{"formula": "rutile NiF2", "case": "double counting: following, kelvin: 600", "xc": "PBEsol+DMFT at 600 K, paramagnetic", "paramagnetic DMFT band gap [eV]": 7.3, "largest screened local moment along one axis from paramagnetic DMFT [μ_B]": 1.9, "largest single-axis instantaneous local moment from dynamical mean-field theory [μ_B]": 1.95, "measured": "NiF2 (P42/mnm): band gap 9.0 eV"}
{"formula": "SnSi7", "sg": "R3m", "xc": "DFT (PBE)", "volume [Å3/atom]": 22.2}
{"formula": "SrHfO3", "sg": "Pnma", "xc": "r2SCAN+rVV10", "self-trapping energy for holes [eV]": 0.54, "single-particle level of the hole polaron measured from the VBM [eV]": 1.59}
{"formula": "VReTcP", "sg": "I-4", "xc": "PBEsol, quasi-harmonic to first order", "average linear thermal expansion coefficient at room temperature (PBEsol) [10⁻⁶/K]": 6.4, "DFT-PBEsol average linear TEC in the range 300–1000 K [10⁻⁶/K]": 7.1, "Grüneisen γ (PBEsol, 300 K)": 1.95, "PBEsol thermal pressure coefficient at room temperature [MPa/K]": 5.60}
{"formula": "V", "sg": "Im-3m", "case": "+1% uniaxial strain along [001]", "xc": "MEAM (force field)", "volume [Å3/atom]": 14.0, "measured": "unstrained V (Im-3m): volume 13.94 Å³/atom (diffraction)"}
{"formula": "LuCmO3", "sg": "R3c", "xc": "HSE06 hybrid DFT", "calculated smallest direct band-gap energy Eg,dir [eV]": 4.83}
{"formula": "Li3AgBr4", "sg": "Pm-3m", "xc": "DFT (PBEsol)", "remark": "doubtful", "directional harmonic mean hole mass ⟨1/mh*⟩⁻¹ [m_0]": 0.440, "max. Γ phonon freq. (computed cell) [cm-1]": 174.2}
{"formula": "Sr2MoWO8", "sg": "I-4", "xc": "DFT (PBEsol)", "bulk modulus B0 [GPa]": 72}
{"formula": "LiBiS2", "sg": "Fd-3m", "xc": "HSE06 hybrid DFT", "ΔEf [eV/atom]": -0.77}
{"formula": "Pt2Al3", "sg": "P-3m1", "case": "-1.5% biaxial strain in the (0001) plane", "xc": "MEAM (force field)", "volume [Å3/atom]": 15.9}
{"formula": "CeCo2Ni3", "sg": "P6/mmm", "case": "no spin", "xc": "r2SCAN meta-GGA", "ΔEf [eV/atom]": -0.04}
{"formula": "rock-salt TiN", "case": "+0.8% uniaxial strain along [111]", "xc": "MEAM (force field)", "softest optical mode frequency at q = 0 (negative if unstable) [cm-1]": 541.2}
{"formula": "In2GaN3", "sg": "P-3m1", "xc": "DFT (PBEsol)", "volume [Å3/atom]": 11.5}
{"formula": "Pb3BiCuSnTe6", "sg": "P63", "xc": "r2SCAN meta-GGA", "density ρ [g/cm3]": 7.11, "energy relative to competing phases [meV/atom]": 81, "cohesive energy of the solid [eV/atom]": 2.91}
{"formula": "Th2RuPdSb4", "sg": "P-4m2", "xc": "DFT (PBEsol)", "density ρ [g/cm3]": 10.25, "DOS at EF [per eV per atom]": 0.93}
{"formula": "Bi2S3", "sg": "Pnma", "xc": "HSE06+D3", "ΔEf [eV/atom]": -0.43, "measured": "formation enthalpy -143 kJ/mol (298 K)"}